Simulation summary

1. 10H-ZnS [P63mc], electrons: r2SCAN with spin–orbit coupling Seebeck coefficient at 300 K (doping 1e+18 per cm³) -307 μV/K, Seebeck coefficient at 300 K (doping 1e+19 per cm³) -122 μV/K
2. orthorhombic potassium tantalum fluoride (K2TaF7) [Pnma]: HSE calculated least direct gap 7.99 eV, calculated band gap with spin-orbit coupling 7.91 eV, calculated least direct gap with spin-orbit coupling 7.91 eV
3. Co4NiBe3GeSi [R3m]: r²SCAN shear modulus 116 GPa, Young's modulus 293 GPa
4. orthorhombic LaPd12B6 [Cmc21]: r²SCAN density 9.58 g/cm³, energy above competing phases 69 meV/atom, cohesive energy 5.09 eV/atom, states at Fermi level 0.31 per eV per atom
5. cubic zinc telluride (ZnTe) [F-43m], Sb_Te defect: HSE (remark: further charges may be stable) transition level above valence band (0/-1) 0.46 eV, transition level below conduction band (0/-1) 1.86 eV
6. CrVO4-type indium orthovanadate, electron carriers: r2SCAN with spin–orbit coupling Seebeck coefficient at 600 K (doping 1e+18 per cm³) -763 μV/K, Seebeck coefficient at 600 K (doping 1e+19 per cm³) -565 μV/K, Seebeck coefficient at 600 K (doping 1e+20 per cm³) -368 μV/K, Seebeck coefficient at 600 K (doping 1e+21 per cm³) -183 μV/K
7. monoclinic La4Ir2Sn3Ge2 [C2/m]: r²SCAN calculated band gap with spin-orbit coupling 0.00 eV
8. rhombohedral MgTi3Ni4 [R-3m]: r²SCAN (remark: the magnetic order is undecided) largest atomic moment 0.20 μB, magnetisation 0.00 T, size of the spin polarisation at Fermi level 0.00 %, lead of parallel spins over the best other order -1 meV per magnetic atom
9. orthorhombic MnFe2B4 [Immm]: HSE density of states within about 0.2 eV of the Fermi level 0.269 states/eV per atom, spin polarisation near the Fermi level -20.34 %, largest spin moment on one atom 2.811 μB
10. hexagonal CsTbS2 [P63/mmc]: r2SCAN+rVV10 mean Bader charge (Cs) 0.78 e, mean Bader charge (Tb) 1.97 e, mean Bader charge (S) -1.37 e
11. trigonal BaMgCu2Si2 [P-3m1]: r²SCAN states at the Fermi level 0.48 per eV per atom
12. cubic CrAg7 [Fm-3m]: r²SCAN field gradient Vzz (Cr) 0.00 ×10²¹ V/m²
13. Mg2AlVO6 [R3]: GW (G0W0 from HSE06) calculated smallest direct gap 4.451 eV
14. triclinic C8H19ClGaN [P-1]: r2SCAN+rVV10 nearest neighbours (H–C) 1.09 Å, nearest neighbours (N–C) 1.49 Å, nearest neighbours (C–C) 1.52 Å, nearest neighbours (Ga–C) 1.99 Å, nearest neighbours (Ga–Cl) 2.23 Å
15. CdSiN2 [I-42d], electrons: HSE06 with spin–orbit coupling Seebeck coefficient at 300 K (doping 1e+18 per cm³) -352 μV/K, Seebeck coefficient at 300 K (doping 1e+19 per cm³) -168 μV/K, Seebeck coefficient at 300 K (doping 1e+20 per cm³) -48 μV/K
16. rhombohedral CrTa2NbN4 [R3m]: MACE-MPA-0 (machine-learned potential) volume 10 Å³/atom
17. monoclinic Ba3Sr3P3ICl2 [Cm], under biaxial strain of -3.6% in the (001) plane: PET-OMat-S (machine-learned potential) energy relative to the unstrained cell 17.36 meV/atom, mean in-plane stress, positive in tension -2.253 GPa
18. monoclinic SrSi7N10 [Pc]: r²SCAN largest Pockels coefficient 2.22 pm/V, largest n3r 17.5 pm/V, largest n3r over the permittivity along the field 0.74 pm/V
19. hexagonal Cd3S2Se [P63mc]: r²SCAN volume 27 Å³/atom
20. AlF3(0001) (R-3c) deposited on Rb2O(111) (Fm-3m): r2SCAN+rVV10 work of separation 1.83 J/m², shortest distance across 1.71 Å, interface dipole 4.05 eV
21. trigonal Pt2SSe3 [P-3m1]: rVV10 lowest optical phonon at the zone centre (negative if imaginary) 92.79 cm⁻¹
22. CaMn2ZrO6 [R3]: r2SCAN+U elastic constant (C15) 7.6 GPa
23. bixbyite indium sesquioxide, Hf_In–Mg_In: PBE0 binding energy (positive if they attract) (Hf_In(+1) + Mg_In(0) → Hf_In–Mg_In(+1)) 0.13 eV, binding energy (positive if they attract) (Hf_In(+1) + Mg_In(-1) → Hf_In–Mg_In(0)) 0.48 eV
24. rhombohedral bismuth trichloride (BiCl3) [R-3c]: r²SCAN volume 30 Å³/atom; vs measured: BiCl3 (Pna21): volume = 27.58 Å³/atom (diffraction)